Computed values

monoclinic K2SnSiH6 (Pm) by r2SCAN+rVV10 -> volume 17 Å³ per atom
monoclinic Pb2Zn2Se3Te (Pm), lattice parameters set to Cd2Zn2Se3Te values by HSE06 hybrid DFT (remark: doubtful: the step to a band edge, which was taken from another method's bands, may not hold here) -> theoretical smallest direct gap 0.702 eV
rhombohedral Cs3Mo2Br9 (R3m) by r2SCAN meta-GGA -> magnetic moment 0.4 μB per atom
monoclinic RaBaH3 (P2_1/m) by r2SCAN meta-GGA -> density 4.94 g/cm³, cohesive energy 2.60 eV/atom, states at Fermi level 0.185 per eV per atom
cubic Fe2CoRh (Fm-3m) by r2SCAN meta-GGA -> magnetic moment 2.3 μB per atom
rhombohedral ZnCdC2O6 (R-3) by DFT (PBEsol) -> volume 10 Å³ per atom
Heusler Co2HfSn (Fm-3m) by r2SCAN meta-GGA -> volume 15 Å³ per atom; vs expt.: volume = 15.03 Å³/atom (diffraction)
tetragonal KSrPd2H4 (P4/mmm) by r2SCAN meta-GGA -> density 5.08 g/cm³, cohesive energy 2.97 eV/atom, states at Fermi level 0.153 per eV per atom
tetragonal Ba3GeO5 (I4/mcm) by r2SCAN meta-GGA -> density 6.02 g/cm³, energy above competing phases -9 meV/atom, cohesive energy 5.42 eV/atom; vs expt.: Ba3GeO5 (tetragonal): density = 5.79 g/cm³
NaTaS3 (Cmcm) by r2SCAN meta-GGA -> density 5.12 g/cm³, cohesive energy 4.73 eV/atom
hexagonal Sr3PdGa5 (P-62m), pH: 7 by a Pourbaix diagram (r2SCAN, with tabulated energies of ions and oxides) -> driving force to decompose in water at pH 7 and 0 V 2.04 eV per atom, share of its atoms other than O and H that dissolve or leave as gas at pH 7 and 0 V 33 %, volume of the solids with oxygen that it turns into at pH 7 and 0 V, over its own 0.5
6 nm film of Al6Ga16In14N36 doped with barium by HSE06 multiphonon and radiative capture coefficients in Shockley-Read-Hall statistics -> log10 of the SRH lifetime -8.15 s